compound; space group; case; functional; remark; result; observed
Heusler Co₂TiAl; Fm3̄m, No. 225; -; revTPSS; -; net magnetic moment 0.25 μB per atom; saturation moment per atom 0.1875 μB (5 K, SQUID magnetometry)
ordered ZrTaSi₀.₅Ge₀.₅; Imma, No. 74; -; LDA; -; density of states within about 0.4 eV of the Fermi level 0.490 states/eV per atom; -
RbAc₂PaS₆; R3, No. 146; -; HSE06; -; calculated band gap 3.31 eV; -
RbInBiH; P3m1; -; LDA; -; "elastic constant C33 23.42 GPa; elastic constant C44 15.55 GPa; Poisson's ratio (Hill average) 0.253; longitudinal speed of sound in a polycrystal 2.711 km/s; transverse speed of sound in a polycrystal 1.560 km/s; elastic Debye temperature 168.6 K"; -
AgAl₄; R3̄m, No. 166; uniaxially strained by -2% along [112̄0]; r2SCAN; without LO-TO splitting; highest zone-center phonon frequency 335 cm⁻¹; -
VCoRuRh; Pmmm; -; r2SCAN; -; "mean Bader basin volume (V) 9.0 Å³; mean Bader basin volume (Co) 11.0 Å³; mean Bader basin volume (Ru) 15.3 Å³; mean Bader basin volume (Rh) 15.4 Å³"; -
Au₂CrO₂; P3̄m1, No. 164; (0001) in-plane biaxial strain of -0.5%; MS-PBEl; doubtful; density of states within about 0.2 eV of the Fermi level 0.374 states/eV per atom; -
C15 ZrCo₂; -; (1 1 1) surface plane, outermost layer half a plane of Zr, subsurface Co and, on the other side, outermost layer half a plane of Zr, subsurface 3 Co; r2SCAN; -; "mean surface energy 2.43 J/m²; mean tensile surface stress averaged over directions 3.0 N/m"; -
YNi2P2; P4/nmm; -; r2SCAN; metallic, and in good metals electrons carry most of the heat; "bulk over shear modulus 2.17; longitudinal sound speed 6.29 km/s; transverse sound speed 3.36 km/s; mean sound speed 3.75 km/s; Debye temperature 462 K; minimum lattice thermal conductivity 1.2 W/(m K)"; -
CsICl₆; R3̄m, No. 166; (112̄0) surface plane, slab thickness = 10.0 Å; mBEEF; -; calculated smallest direct gap 2.692 eV; -
CaAu2GeSe4; I222; -; r2SCAN+rVV10; -; density 6.63 g/cm³; -
Zr₃Ta₂Ge₃; P6₃/mcm, No. 193; -; r2SCAN; -; volume 18.5 Å³ per atom; -
Mg₁₄ZnNiO₁₆; P4/mmm, No. 123; -; r2SCAN+U; -; formation energy -2.85 eV per atom; -
Sc₃CoGe₂; Pnma, No. 62; -; r2SCAN; -; "plasma frequency 1.29 eV; rms Fermi velocity 1.66 ×10⁵ m/s; resistivity times mean free path 52.0 ×10⁻¹⁶ Ω m²; lowest plasma frequency 0.90 eV; highest plasma frequency 1.65 eV; resistivity times mean free path along best axis 33.4 ×10⁻¹⁶ Ω m²"; -
Mn₂InO₅; Pbam, No. 55; -; r2SCAN+U; -; "electrons per atom (filled shells, Mn 3d) 4.8; band centre from the valence band top (filled shells, Mn 3d) -3.84 eV; electrons per atom (filled shells, In 5s) 0.5; band centre from the valence band top (filled shells, In 5s) -5.64 eV; electrons per atom (filled shells, In 5p) 0.7; band centre from the valence band top (filled shells, In 5p) -4.23 eV"; -
La₈Rh₃Ir; Cm, No. 8; -; r2SCAN; -; "nearest neighbours (La–Rh) 2.77 Å; nearest neighbours (La–Ir) 2.81 Å"; -